We ran r²SCAN on CaIrPtSi2 (I-4m2) and found that its density of states within about 0.2 eV of the Fermi level is 0.349 states/eV per atom.
Experimentally, ZrO2 (baddeleyite, P21/c) has a formation enthalpy of -1100.6 kJ/mol, or -3.8022 eV/atom (298 K). When ZrO2 (C2/c) (no spin) is calculated with r²SCAN, the energy of formation is -3.5 eV per atom.
When CaMoO4 (I41/a) is measured, the band gap is 4.5 eV (tetragonal scheelite, single crystal, optical absorption). We ran HSE on scheelite-type CaMoO4 (I41/a) and found that its calculated least direct gap is 4.87 eV.
We ran DD-RSH-CAM on W on Ti's site in tetragonal BaTiO3 (P4mm) (remark: further charges may be stable; By its imaginary polar vibration the perfect crystal would distort at 0 K, and these numbers are for the undistorted form) and found that its transition level above valence band (+2/+1) is 3.02 eV and its transition level above valence band (+1/0) is 3.54 eV.
When In₂AgSbTe₂ (I4̄m2, tetragonal) (T = 300 K) is calculated with r2SCAN+rVV10, the lattice thermal conductivity within one 100 nm grain (a) is 1.7 W/(m K), the lattice thermal conductivity within one 100 nm grain (b) is 1.7 W/(m K) and the lattice thermal conductivity within one 100 nm grain (c) is 0.86 W/(m K).
We ran r²SCAN on ZnSr (Pm3̄m, cubic) and found that its unscreened plasma energy of free electrons is 5.07 eV, its lowest plasmon is 9.45 eV, its plasmonic quality −ε1/ε2 at 633 nm is 0.62, its sunlight absorbed by an opaque piece is 31 %, its daylight through a 10 nm film is 39 % and its mean interband ε2 from 800 to 2500 nm is 26.
We ran r²SCAN on Cr₈Ta₃Ti (R3m, rhombohedral) and found that its absorption of a small sphere in water (400 to 700 nm) is 8.1 μm²/μm³ and its absorption of a small sphere in water (700 to 1350 nm) is 2.3 μm²/μm³.
When SbSBr (Pnma, orthorhombic) is calculated with vdW-DF3-opt2, the energy of formation is -0.5 eV per atom.
When Cd₃MgS₂Se₂ (Fmm2, orthorhombic) is calculated with LDA, the mean electron mass is 0.11 electron masses.
We ran r²SCAN on Al₄Pd₂Mn (R3̄m, rhombohedral) (AFM, alternating (101̄0) planes) and found that its net moment is 0.0 μB per atom.
We ran r2SCAN+rVV10 on the (101) surface of Ca4TiN4 (P-1) and found that its surface energy is 1.3 J/m².
We ran r2SCAN+rVV10 on In₂BaSb₄ (Pnma, orthorhombic) and found that its shear modulus is 23 GPa and its Young's modulus is 57 GPa.
When Mn₂ErBaO₅ (P4/nmm, tetragonal) is calculated with r2SCAN+U, the field gradient Vzz (Ba) is 11.8 ×10²¹ V/m², the field gradient's asymmetry (Ba) is 0.00, the quadrupole coupling size (Ba) is 67.3 MHz and the highest NQR line (Ba) is 33.7 MHz.
We ran r²SCAN on BaNb2O6 (C2221) (remark: signs depend on the cell's orientation) and found that its second-harmonic coefficient (d14) is 0.90 pm/V.
When PuNa₂F₈ (I4/mmm, tetragonal) is calculated with r2SCAN shifted to the HSE06 gap, the refractive index at long wavelengths is 1.68, the electronic permittivity is 2.83, the refractive index at 589 nm is 1.75, the birefringence at long wavelengths is 0.059, the birefringence at 589 nm is 0.080 and the onset of direct absorption at 1 per μm is 2.75 eV.
When a self-trapped electron in Ba2(BO3)Br (P-3m1) is calculated with r²SCAN (remark: no self-trapped carrier was found), the trapping energy is 0.00 eV.